Calculated properties

| Compound | Space group | System | Method | Result | lab value |
|---|---|---|---|---|---|
| trigonal TiRuCN | P3m1, no. 156 | - | PET-OMat-S (machine-learned potential) | frequency of the lowest Γ-point optical mode (negative values denote imaginary frequencies) -77.83 cm⁻¹ | - |
| hcp Lu | - | -2% uniaxial strain along [0001] | PET-OMAD-S (machine-learned potential) | frequency of the lowest Γ-point optical mode (negative values denote imaginary frequencies) 67.91 cm⁻¹ | - |
| rhombohedral Hg2Mg3S4Se | R3m, no. 160 | - | PET-MAD-S 1.6 (machine-learned potential) | frequency of the lowest Γ-point optical mode (negative values denote imaginary frequencies) 20.10 cm⁻¹ | - |
| NbMoAlC | P-6m2 | - | r2SCAN | frequency of the lowest Γ-point optical mode (negative values denote imaginary frequencies) 82.27 cm⁻¹ | - |
| trigonal HfSiC2 | P3m1, no. 156 | - | PBEsol | frequency of the lowest Γ-point optical mode (negative values denote imaginary frequencies) 161.0 cm⁻¹; mean clamped-ion dielectric constant 11.92; mean long-wavelength refractive index 3.452 | - |
| alpha-CuGaO2 | - | - | vdW-DF-cx | frequency of the lowest Γ-point optical mode (negative values denote imaginary frequencies) 106.7 cm⁻¹ | - |
| 4H-ZnS | P6_3mc, no. 186 | - | PBEsol | frequency of the lowest Γ-point optical mode (negative values denote imaginary frequencies) 56.83 cm⁻¹; lattice thermal conductivity (κ_xx + κ_yy + κ_zz)/3 at 300 K 34.53 W/(m K); basal-plane (⊥ c) lattice thermal conductivity at T = 300 K 35.31 W/(m K); lattice thermal conductivity in the c direction at 300 K 32.98 W/(m K); directionally averaged lattice thermal conductivity at 300 K without isotope scattering 39.15 W/(m K) | ZnS (cubic, F-43m): thermal conductivity 26.6 W/(m K) (single crystal, 298 K); ZnS (wurtzite, P63mc): thermal conductivity 27 W/(m K) (in the basal plane); ZnS (zincblende, F-43m): thermal conductivity 0.264 W/(cm K) (273 K) |
| tetragonal In2AlNAs2 | I-4m2, no. 119 | - | PBEsol | frequency of the lowest Γ-point optical mode (negative values denote imaginary frequencies) 60.06 cm⁻¹ | - |
| rocksalt TiC | Fm-3m, no. 225 | +1.12% shear strain between [110] and [001] | GFN1-xTB (tight binding) | frequency of the lowest Γ-point optical mode (negative values denote imaginary frequencies) 376.6 cm⁻¹ | - |
| zincblende InP | - | -0.75% biaxial strain in the (001) plane | PBEsol | frequency of the lowest Γ-point optical mode (negative values denote imaginary frequencies) 297.3 cm⁻¹; lattice thermal conductivity (κ_xx + κ_yy + κ_zz)/3 at 300 K 66.77 W/(m K); basal-plane (⊥ c) lattice thermal conductivity at T = 300 K 65.92 W/(m K); lattice thermal conductivity in the c direction at 300 K 68.45 W/(m K); directionally averaged lattice thermal conductivity at 300 K without isotope scattering 67.53 W/(m K) | unstrained InP (F-43m): thermal conductivity 68 W/(m K) (300 K, handbook value); unstrained InP (zincblende, F-43m): thermal conductivity 68 W/(m K) (298 K), thermal conductivity 70 W/(m K) (298 K) |
| hexagonal WVN2 | P-6m2, no. 187 | - | PBEsol | frequency of the lowest Γ-point optical mode (negative values denote imaginary frequencies) 214.9 cm⁻¹; ρ_ab (phonon-limited, 300 K) 14.42 μΩ cm; phonon contribution to the c-axis resistivity at 300 K 11.05 μΩ cm; λ_e-ph 0.403; mean free path of electrons at 300 K 6.841 nm | - |
| trigonal MgGeN2 | P3m1, no. 156 | - | PET-OMAD-S (machine-learned potential) | frequency of the lowest Γ-point optical mode (negative values denote imaginary frequencies) 121.7 cm⁻¹ | - |